## Ba0.743Sr0.257O2 in I4/mmm, configurationally random alloy
DFT-HSE06 results
calculated energy gap including spin-orbit interaction: 4.16 eV
calculated band gap bowing parameter: -0.69 eV

## CaPt2O4 in P42/mmc
DFT-r2SCAN results
calculated energy gap including spin-orbit interaction: 0.00 eV

## ZnGeAs1.786P0.214 in I-42d, random alloy
DFT-HSE06 results
calculated energy gap including spin-orbit interaction: 1.10 eV

## Ca2TiPt3Si4 in P-4m2
DFT-r2SCAN results
calculated energy gap including spin-orbit interaction: 0.00 eV

## Bi3RhO7 in C2221
DFT-HSE06 results
calculated energy gap including spin-orbit interaction: 0.00 eV

## Ca4Ti3SnSi4O20 in P-1
DFT-HSE06 results
calculated energy gap including spin-orbit interaction: 4.95 eV

## Au6GeBi2 in P-3m1
DFT-HSE06 results
calculated energy gap including spin-orbit interaction: 0.00 eV

## FeCo2Ir9 in P4/mmm
DFT-r2SCAN results
calculated energy gap including spin-orbit interaction: 0.00 eV

## NiAu3As8 in R-3
DFT-r2SCAN results
calculated energy gap including spin-orbit interaction: 0.00 eV

## La2Pt7Ga12 in P-6
DFT-r2SCAN results
calculated energy gap including spin-orbit interaction: 0.00 eV

## Pb5SnBr12 in C2/m
r2SCAN+rVV10 results
calculated energy gap including spin-orbit interaction: 1.93 eV

## Ca4PtZn in C2/c
DFT-r2SCAN results
calculated energy gap including spin-orbit interaction: 0.00 eV

## HfZrCu2Ga2 in P-6m2
DFT-r2SCAN results
calculated energy gap including spin-orbit interaction: 0.00 eV

## Au6InSn in P4/mmm
DFT-r2SCAN results
calculated energy gap including spin-orbit interaction: 0.00 eV

## CaSe0.75Mo0.25O4 in I41/a, configurationally random alloy
DFT-HSE06 results
calculated energy gap including spin-orbit interaction: 5.34 eV

## HfTiZn3 in Cmcm
DFT-r2SCAN results
calculated energy gap including spin-orbit interaction: 0.00 eV

## Na6BaHg2 in P4/mmm
DFT-r2SCAN results
calculated energy gap including spin-orbit interaction: 0.00 eV

## MnFeTe4 in C2/m
r2SCAN+rVV10 results
calculated energy gap including spin-orbit interaction: 0.00 eV

## Bi0.5Y0.5VO4 in I41/amd, configurationally random alloy
DFT-HSE06 results
calculated energy gap including spin-orbit interaction: 4.18 eV
observed: undoped Y0.5Bi0.5VO4 (alloy, I41/amd): band gap = 2.7 eV (diffuse reflectance onset)

## YCu2Te3 in C2/m
DFT-HSE06 results
calculated energy gap including spin-orbit interaction: 0.00 eV

## HfAgZn in P4/nmm
DFT-r2SCAN results
calculated energy gap including spin-orbit interaction: 0.00 eV

## MgSc2Hf3N6 in C2/m
DFT-r2SCAN results
calculated energy gap including spin-orbit interaction: 0.00 eV

## Hf2Co2Pd in P4/mbm
DFT-r2SCAN results
calculated energy gap including spin-orbit interaction: 0.00 eV

## ZnSnP1.792As0.208 in I-42d, configurationally random alloy
DFT-HSE06 results
calculated energy gap including spin-orbit interaction: 1.59 eV
calculated band gap bowing parameter: 0.10 eV